DFT results

Formula & Symmetry & System & Method & Remark & Result & expt. \\
\hline
Ti$_3$CoAl$_8$ & P2/m & neutral Ti monovacancy (next to 12 Al), 24-site supercell & DFT (LDA) & - & mean density of states in a window of roughly ±0.4 eV centred on E$_F$ 0.561 states/eV per atom & - \\
Ba$_3$InN & Pm$\bar{3}$m & - & DFT-HSE06 & - & mean density of states in a window of roughly ±0.4 eV centred on E$_F$ 1.004 states/eV per atom; frequency of the highest optical mode at Γ in the computed cell 265.9 cm⁻¹ & - \\
VF3 & Pm-3m & - & LDA+U & doubtful: the run may have ended in a false, metastable or unconverged electronic or spin state & mean density of states in a window of roughly ±0.4 eV centred on E$_F$ 0.591 states/eV per atom & - \\
Sr$_2$Ag$_3$InBi$_4$ & C222 & Pd on the Ag site (4-fold site), 1/9 substitution & SOGGA & - & mean density of states in a window of roughly ±0.4 eV centred on E$_F$ 0.325 states/eV per atom & - \\
Ti$_4$CuAl & P4/mmm & neutral Ti monovacancy (next to 4 Al and 8 Ti), 24-site supercell & DFT-PBEsol & - & mean density of states in a window of roughly ±0.4 eV centred on E$_F$ 0.997 states/eV per atom & - \\
disilicon carbide (Si$_2$C) & I4$_1$/amd & Ge on the C site, 1/10 substitution & LDA+SOC & - & mean density of states in a window of roughly ±0.4 eV centred on E$_F$ 0.173 states/eV per atom & - \\
ZrPd$_6$Ga & Cmmm & Cmmm-ordered & HISS & - & mean density of states in a window of roughly ±0.4 eV centred on E$_F$ 0.201 states/eV per atom & - \\
Ag$_8$Sn$_3$ & C2/m & - & DFT-r2SCAN & - & mean density of states in a window of roughly ±0.4 eV centred on E$_F$ 0.293 states/eV per atom & - \\
Cs2AgPbCl6 & I4/m & - & DFT-r2SCAN & - & mean density of states in a window of roughly ±0.4 eV centred on E$_F$ 0.164 states/eV per atom & - \\
LaRh$_2$Si$_2$ & Fmmm & - & MS-B86bl & - & mean density of states in a window of roughly ±0.4 eV centred on E$_F$ 0.467 states/eV per atom & - \\
Co$_3$Cu$_4$ & R3 & - & DFT-PBEsol & - & mean density of states in a window of roughly ±0.4 eV centred on E$_F$ 0.903 states/eV per atom; degree of spin polarisation around E$_F$ -62.84 %; largest atomic spin magnetic moment 1.516 μB & - \\
chromium disulfide (CrS$_2$) & Pa$\bar{3}$ & Cl on the S site, 12.5% Cl-doped & LAK & - & mean density of states in a window of roughly ±0.4 eV centred on E$_F$ 0.139 states/eV per atom; degree of spin polarisation around E$_F$ 73.05 %; cell spin magnetic moment 9.018 μB; largest atomic spin magnetic moment 2.946 μB & - \\
Ti6Al7 & R-3m & neutral Al-on-Ti antisite (16-fold site), 52-atom cell & DFT-r2SCAN & - & mean density of states in a window of roughly ±0.4 eV centred on E$_F$ 0.577 states/eV per atom & - \\
ordered Ta$_{0.25}$Nb$_{0.75}$W & Pmmm & Mo on the W site (next to 8 Nb), 12.5% Mo-doped & r²SCAN+SOC & - & mean density of states in a window of roughly ±0.4 eV centred on E$_F$ 0.685 states/eV per atom & - \\
LaYSc$_2$Au$_4$In$_4$ & C2/m & - & DFT-HSE06 & - & mean density of states in a window of roughly ±0.4 eV centred on E$_F$ 0.426 states/eV per atom & - \\
L12-ordered CoPt$_3$ & - & - & BEEF-vdW & - & mean density of states in a window of roughly ±0.4 eV centred on E$_F$ 1.271 states/eV per atom; degree of spin polarisation around E$_F$ -41.51 %; largest atomic spin magnetic moment 1.931 μB & ordered moment 1.64 μB (for Co, polarized neutron diffraction) \\
V5S4Se6 & P3m1 & - & r²SCAN+D3(BJ) & - & mean density of states in a window of roughly ±0.4 eV centred on E$_F$ 0.632 states/eV per atom & - \\
Ba$_2$Pd$_4$InSn$_3$ & P$\bar{4}$m2 & neutral In-on-Pd antisite (site 3 of 3), 30-site supercell & r²SCAN+SOC & - & mean density of states in a window of roughly ±0.4 eV centred on E$_F$ 0.526 states/eV per atom & - \\
Ag5In3 & Cmmm & - & DFT-PBEsol & - & mean density of states in a window of roughly ±0.4 eV centred on E$_F$ 0.307 states/eV per atom & - \\
MgHfZrIn & P2/m & - & DFT-PBEsol & - & mean density of states in a window of roughly ±0.4 eV centred on E$_F$ 0.813 states/eV per atom; frequency of the highest optical mode at Γ in the computed cell 272.2 cm⁻¹; energy of mixing ΔE$_{mix}$ (reference states: MgZr$_2$In and MgHf$_2$In, both in space group P4/mmm) -3.366 meV/atom & - \\
RhCu$_5$ & R32 & neutral Cu monovacancy (next to 10 Cu and 2 Rh), 24-site supercell & DFT-HSE06 & - & mean density of states in a window of roughly ±0.4 eV centred on E$_F$ 0.308 states/eV per atom & - \\
Sc$_4$PAsBiSb & Imma & - & TASK & - & mean density of states in a window of roughly ±0.4 eV centred on E$_F$ 0.144 states/eV per atom & - \\
YZr$_3$Al$_8$ & R3m & - & vdW-DF3-opt2 & - & mean density of states in a window of roughly ±0.4 eV centred on E$_F$ 0.410 states/eV per atom & - \\
TaNbWMo & P4mm & - & DFT-r2SCAN & - & mean density of states in a window of roughly ±0.4 eV centred on E$_F$ 0.725 states/eV per atom & - \\
Sr3Zn8Ga3 & P-1 & neutral Ga vacancy (5-fold site), 28-atom cell & optB88-vdW & - & mean density of states in a window of roughly ±0.4 eV centred on E$_F$ 0.417 states/eV per atom & - \\
titanium monoaluminide (TiAl) & P3m1 & - & r²SCAN+SOC & - & mean density of states in a window of roughly ±0.4 eV centred on E$_F$ 0.817 states/eV per atom & - \\
Ti$_2$Ru$_4$PtAl$_3$ & Cm & Zn on the Al site (next to 3 Al, 8 Ru and 3 Ti), 1/9 substitution & DFT-PBEsol & doubtful: it relaxed to a cell whose proportions differ from the given one's by over 8% & mean density of states in a window of roughly ±0.4 eV centred on E$_F$ 0.427 states/eV per atom & - \\
Ni$_4$Ag & C2/m & - & DFT-PBEsol & - & mean density of states in a window of roughly ±0.4 eV centred on E$_F$ 1.367 states/eV per atom; degree of spin polarisation around E$_F$ -63.27 %; largest atomic spin magnetic moment 0.683 μB & - \\
Ga1 Mo1 Ta2 Zn1 & Pmc2$_{1}$ & - & DFT-PBEsol & - & mean density of states in a window of roughly ±0.4 eV centred on E$_F$ 0.370 states/eV per atom & - \\
Pd3TaTeSe7 & Pm & on the lattice of Pt3TaTeSe7 & r²SCAN+D3(BJ) & - & mean density of states in a window of roughly ±0.4 eV centred on E$_F$ 0.406 states/eV per atom & - \\
Au$_2$Cu$_4$Sn$_3$Bi$_3$ & P3m1 & Zn on the Au site (next to 6 Bi and 2 Cu), 1/6 substitution & DFT-r2SCAN & - & mean density of states in a window of roughly ±0.4 eV centred on E$_F$ 0.399 states/eV per atom & - \\
Ca$_{10}$CuAg & I4/mmm & ε$_{biax}$ = +1.2% in the (110) plane & DFT-r2SCAN & - & mean density of states in a window of roughly ±0.4 eV centred on E$_F$ 0.980 states/eV per atom; energy relative to the unstrained structure 1.605 meV/atom; mean in-plane normal stress in the tension-positive convention 0.555 GPa & - \\